Hf3Rh2V [No. 123] by r2SCAN meta-GGA -> volume 17.5 Å³/atom
WTaS4 [P-6m2] by rev-vdW-DF2 -> volume 18.6 Å³/atom
AgGa2Sc4Zn [No. 166] by r2SCAN meta-GGA -> volume 18.9 Å³/atom
AgLi [No. 166] by DFT-LDA -> volume 15.1 Å³/atom; vs measured: AgLi (Pm-3m): volume = 15.90 Å³/atom (diffraction)
BrClLiNa [No. 160] by r2SCAN meta-GGA -> volume 27.2 Å³/atom
Si4GeSn3 [Pmm2] by HSE06 hybrid DFT -> volume 25.4 Å³/atom
Au3Pd4V2 [No. 12] by r2SCAN meta-GGA -> volume 15.6 Å³/atom
V0.75Ti0.25O2 [No. 62], random mixed crystal by r2SCAN+U -> volume 10.9 Å³/atom
BePo [F-43m] by HSE06+D3 -> volume 23.6 Å³/atom
Ce2S5U [No. 62] by r2SCAN meta-GGA -> volume 23.1 Å³/atom
O7Pr3Sb [No. 63] by r2SCAN meta-GGA -> volume 14.7 Å³/atom
Pd5SiTi [No. 123] by r2SCAN meta-GGA -> volume 14.9 Å³/atom
Cs2CuGaI6 [Pm] by r2SCAN+rVV10 -> volume 42.2 Å³/atom
CoCuF7Sc [No. 2] by r2SCAN+U -> volume 12.3 Å³/atom
Co3Fe2Mn [No. 123] by r2SCAN meta-GGA -> volume 11.5 Å³/atom
orthorhombic Br3CsPb [No. 62], -2.4% strain applied along the [100] axis by DFT (PBEsol) -> volume 36.4 Å³/atom; vs measured: unstrained Br3CsPb (Pnma): volume = 39.83 Å³/atom (diffraction)
O6Ti2W [No. 14] by r2SCAN+U -> volume 10.9 Å³/atom
Ag3P6Si3Sn2 [No. 217] by r2SCANh -> volume 20.1 Å³/atom; vs measured: volume = 19.60 Å³/atom (diffraction)
Cu2CdSnTe0.4S3.6 [No. 121], random mixed crystal by r2SCAN+rVV10 -> volume 21.7 Å³/atom
Al5Rh6Ti [No. 65] by r2SCAN meta-GGA -> volume 13.5 Å³/atom
Tl2AgNpCl8 [P2/m] by r2SCAN+U -> volume 31.6 Å³/atom
In3Te4 [No. 166], +3% strain applied along the [0001] axis by r2SCAN+D3(BJ) -> volume 31.7 Å³/atom
Na3O6RhY2 [No. 12] by r2SCAN meta-GGA -> volume 12.7 Å³/atom
Al17Co6Fe2Ge3 [No. 38] by r2SCAN meta-GGA -> volume 13.6 Å³/atom
PbHg2ZnTe4 [R3m] by HSE06 hybrid DFT -> volume 36.4 Å³/atom
HHgPd3 [No. 221] by r2SCAN meta-GGA -> volume 13.4 Å³/atom
TaC2 [P6/mmm] by vdW-DF-C09 -> volume 9.1 Å³/atom
Cl8NaV3 [No. 166] by r2SCAN+U+rVV10 -> volume 22.3 Å³/atom
Cs2F2HgI2 [No. 139] by r2SCAN+rVV10 -> volume 31.5 Å³/atom
CCrK2O7P [No. 11] by r2SCAN+U -> volume 14.5 Å³/atom
Pb3CdTe2S2 [Pmmm] by r2SCAN meta-GGA -> volume 29.6 Å³/atom
BiCa2IrO8 [No. 65] by r2SCAN meta-GGA -> volume 13.9 Å³/atom